Computed values

potassium silver neptunium chloride KAg₂NpCl₈ (space group P-1)
functional: r2SCAN+rVV10
magnetic moment: 0.17 μB per atom

zirconium vanadium silicide Zr₂VSi₂ (space group P4/mbm)
functional: r²SCAN
magnetic moment: 0.00 μB per atom

L12-ordered CoPt₃, uniaxial ε_[001] = +1%, ε⊥ = 0
functional: LDA+SOC
magnetic moment: 0.64 μB per atom
measured: unstrained Co0.25Pt0.75 (Pm-3m): saturation moment per atom = 0.7 μB

manganese gallium carbide Mn₂GaC (space group C2/m)
functional: PBEsol
remark: doubtful: it relaxed to a cell whose proportions differ from the given one's by over 8%
magnetic moment: 0.85 μB per atom